## Fe5Pt4Au (space group P4/mmm)
r2SCAN meta-GGA results
nearest neighbours (Fe–Pt): 2.67 Å
nearest neighbours (Au–Au): 2.74 Å

## Ge23Ga5Se72 glass
r2SCAN+rVV10 results
remark: a learned potential made the glass; this method failed its lab check; its conductivities tend to be low
Allen-Feldman thermal conductivity (600 K): 0.145 W/(m K)

## VCoGa2 (space group P4/mmm)
PET-OMat-S (machine-learned potential) results
shear modulus (Hill average): 63.60 GPa
Young's modulus (Hill average): 167.4 GPa
elastic constant C11: 238.5 GPa
elastic constant C12: 86.57 GPa
elastic constant C13: 135.5 GPa
elastic constant C33: 175.3 GPa

## Ba2UMnS6 (space group Fm-3m)
HSE06 hybrid DFT results
largest spin moment on one atom: 4.067 μB

## SrGa2Ge2O8 (space group P21/c), Ga antisite on the Ge site, site 4e at 0.06 0.08 0.74
HSE06 hybrid DFT results
transition level above valence band (+1/0): 0.89 eV
transition level below conduction band (+1/0): 4.26 eV
transition level above valence band (0/-1): 1.37 eV
transition level below conduction band (0/-1): 3.77 eV

## YZnInSe3 (space group Cmcm)
HSE06 hybrid DFT results
electronic permittivity: 7.48
refractive index: 2.74
birefringence: 0.095
reflectance below the gap: 0.216
electronic polarisability: 25.6 Å³ per formula unit

## C7H12O10PbS (space group P-1)
r2SCAN+rVV10 results
elastic constant (C44): 13.5 GPa
elastic constant (C55): 13.6 GPa
elastic constant (C66): 8.0 GPa
elastic constant (C14): 2.4 GPa
elastic constant (C15): -1.1 GPa
elastic constant (C16): 0.5 GPa

## Fe6Pt4NiPd (space group I4/mmm)
PET-OMat-S (machine-learned potential) results
formation energy: -0.16 eV/atom

## Ta5Ru6Sb (space group Immm)
r2SCAN meta-GGA results
mean interband ε2 from 800 to 2500 nm: 28

## Sr2ScPd3Sb4 (space group P-4m2)
r2SCAN meta-GGA results
elastic constant (C11): 95.7 GPa
elastic constant (C12): 58.0 GPa
elastic constant (C13): 65.4 GPa
elastic constant (C33): 106 GPa
elastic constant (C44): 24.1 GPa
elastic constant (C66): 26.7 GPa

## zircon-type ThGeO4
r2SCAN meta-GGA results
electronic permittivity by r2SCAN: 3.72

## Sr2PtSnO6 (space group P21/c), at 600 K
r2SCAN meta-GGA results
cubic forces at classical thermal displacements percent of harmonic: 23
four phonon percent of heat carrying phonons scattering: 16
tunnelling percent of conductivity: 31

## HgPu(SO4)2 (space group C2/m)
r2SCAN+rVV10 results
net magnetic moment: 0.33 μB/atom

## BiNi2TiO6 (space group C2)
r2SCAN+U+rVV10 results
volume: 12.1 Å³/atom

## BaLu2O4 (space group Pnma), CB electrons
HSE06 + spin-orbit coupling results
Seebeck coefficient at 300 K (doping 1e+18 per cm³): -439 μV/K
Seebeck coefficient at 300 K (doping 1e+19 per cm³): -246 μV/K
Seebeck coefficient at 300 K (doping 1e+20 per cm³): -88 μV/K
Seebeck coefficient at 300 K (doping 1e+21 per cm³): -19 μV/K

## 77.8SiO2-11.1Sc2O3-11.1TiO2 glass (mol%)
a learned potential results
density: 2.476 g/cm³
number density: 67.728 atoms/nm³
mean coordination of the cations: 4.327

## Hf2Sb (space group P63/mmc)
r2SCAN meta-GGA results
formation energy: -0.32 eV/atom

## KGdP4O12 (space group C2/c)
r2SCAN meta-GGA results
mean phonon frequency (K): 100 cm-1
mean phonon frequency (Gd): 134 cm-1
mean phonon frequency (P): 641 cm-1
mean phonon frequency (O): 526 cm-1

## Ba2In3Sn2 (space group C2/m)
r2SCAN meta-GGA results
states at the Fermi level: 0.35 per eV per atom

## Ce2AmBi3 (space group P-3m1)
r2SCAN+rVV10 results
unscreened plasma energy of free electrons: 1.72 eV
least unscreened plasma energy over polarisations: 1.32 eV
lowest plasmon: 9.98 eV
sunlight absorbed by an opaque piece: 61 %
daylight through a 10 nm film: 37 %
width of hyperbolic range: 0.00 eV

## Sr3InGe3 (space group C2/m)
r2SCAN meta-GGA results
states at the Fermi level per eV per atom of its element (Sr 4d): 0.19
states at the Fermi level per eV per atom of its element (In 5s): 0.039
states at the Fermi level per eV per atom of its element (In 5p): 0.12
states at the Fermi level per eV per atom of its element (Ge 4s): 0.018
states at the Fermi level per eV per atom of its element (Ge 4p): 0.12

## Mg8PdSn2 (space group Immm)
r2SCAN meta-GGA results
nearest neighbours (Mg–Pd): 2.60 Å
nearest neighbours (Mg–Sn): 3.01 Å
nearest neighbours (Mg–Mg): 3.02 Å

## CuAu-ordered GaAs0.5P0.5, CB electrons
PBEsol on HSE06 bands results
density of states mass of all valleys at 300 K: 0.36 m_e
effective density of states at 300 K: 0.54 ×10¹⁹ per cm³
modelled Seebeck coefficient at 1e18 per cm3 at 300 K: -320 μV/K
modelled highest power factor at 300 K: 13 μW/(cm K²)
electronic permittivity: 10.4
static permittivity: 12.5

## rutile-type WO2, at 4.5 GPa
optB88-vdW results
volume: 11.1 Å³/atom
experimental value: WO2 (P21/c) at ambient pressure: volume = 11.09 Å³/atom (diffraction)